{"compound": "rocksalt rubidium bromide", "measured": "longitudinal speed of sound = 2.59 km/s (at 298 K), transverse speed of sound = 1.37 km/s (B1, polycrystal), Debye temperature = 131 K", "method": "PBE", "longitudinal sound velocity vl (polycrystalline) [km s⁻¹]": 2.530, "shear sound speed (polycrystalline) [km s⁻¹]": 1.412, "Debye temperature ΘD from the average sound velocity [K]": 133.3}
{"compound": "half-Heusler LiCdN", "space_group": "F-43m", "method": "PET-OMAD-S (machine-learned potential)", "longitudinal sound velocity vl (polycrystalline) [km s⁻¹]": 4.741, "shear sound speed (polycrystalline) [km s⁻¹]": 2.261, "Debye temperature ΘD from the average sound velocity [K]": 326.6}
{"compound": "In8AlGaP6As4", "space_group": "P1", "method": "PET-OMAD-S (machine-learned potential)", "longitudinal sound velocity vl (polycrystalline) [km s⁻¹]": 4.543, "shear sound speed (polycrystalline) [km s⁻¹]": 2.453, "Debye temperature ΘD from the average sound velocity [K]": 277.5}
{"compound": "rocksalt barium selenide", "method": "PBEsol", "longitudinal sound velocity vl (polycrystalline) [km s⁻¹]": 3.731, "shear sound speed (polycrystalline) [km s⁻¹]": 2.117, "Debye temperature ΘD from the average sound velocity [K]": 213.7}
{"compound": "Ca4Se3S", "space_group": "Pm-3m", "method": "PBEsol", "longitudinal sound velocity vl (polycrystalline) [km s⁻¹]": 5.320, "shear sound speed (polycrystalline) [km s⁻¹]": 3.164, "Debye temperature ΘD from the average sound velocity [K]": 358.4}
{"compound": "sodium chloride (NaCl)", "system": "at 4 GPa", "measured": "NaCl (Fm-3m) at ambient pressure: longitudinal speed of sound = 4.536 km/s (295 K, Voigt-Reuss-Hill average of measured elastic constants); NaCl (rock salt, Fm-3m) at ambient pressure: transverse speed of sound = 2.611 km/s (298 K, Hill average of measured single-crystal constants, ultrasonic pulse), Debye temperature = 281 K", "method": "PET-OMAD-S (machine-learned potential)", "longitudinal sound velocity vl (polycrystalline) [km s⁻¹]": 5.336, "shear sound speed (polycrystalline) [km s⁻¹]": 2.875, "Debye temperature ΘD from the average sound velocity [K]": 354.4}
{"compound": "Ca3NSb", "space_group": "Pm-3m", "method": "PET-OMAD-S (machine-learned potential)", "longitudinal sound velocity vl (polycrystalline) [km s⁻¹]": 5.858, "shear sound speed (polycrystalline) [km s⁻¹]": 3.737, "Debye temperature ΘD from the average sound velocity [K]": 435.4}
{"compound": "SnGeO4", "space_group": "I-4m2", "system": "-3% biaxial strain in the (100) plane", "method": "PBEsol", "longitudinal sound velocity vl (polycrystalline) [km s⁻¹]": 6.644, "shear sound speed (polycrystalline) [km s⁻¹]": 3.135, "Debye temperature ΘD from the average sound velocity [K]": 462.8}
{"compound": "ordered Mg0.5Zn0.5O", "space_group": "P4/mmm", "system": "shear strain of +4.5% between the [001] and [100] directions", "method": "PBEsol", "longitudinal sound velocity vl (polycrystalline) [km s⁻¹]": 7.543, "shear sound speed (polycrystalline) [km s⁻¹]": 4.251, "Debye temperature ΘD from the average sound velocity [K]": 663.8}
{"compound": "RuAlN2", "space_group": "P-4m2", "method": "PBEsol", "longitudinal sound velocity vl (polycrystalline) [km s⁻¹]": 7.339, "shear sound speed (polycrystalline) [km s⁻¹]": 3.458, "Debye temperature ΘD from the average sound velocity [K]": 524.4}
{"compound": "fcc lead", "measured": "longitudinal speed of sound = 2160 m/s (rolled), transverse speed of sound = 0.69 km/s (298 K), Debye temperature = 105 K (compiled low-temperature limit)", "method": "PET-OMAD-S (machine-learned potential)", "longitudinal sound velocity vl (polycrystalline) [km s⁻¹]": 2.083, "shear sound speed (polycrystalline) [km s⁻¹]": 0.840, "Debye temperature ΘD from the average sound velocity [K]": 91.08}
{"compound": "2H-silicon carbide", "system": "(10-10)-plane biaxial strain: +0.5%", "measured": "unstrained SiC (phase not stated): longitudinal speed of sound = 12200 m/s, or 12.2 km/s (ceramic, ultrasonic pulse-echo), transverse speed of sound = 7.5 km/s (ceramic, 298 K, hot-pressed), Debye temperature = 1200 K (298 K)", "method": "PBEsol", "longitudinal sound velocity vl (polycrystalline) [km s⁻¹]": 12.00, "shear sound speed (polycrystalline) [km s⁻¹]": 7.591, "Debye temperature ΘD from the average sound velocity [K]": 1138}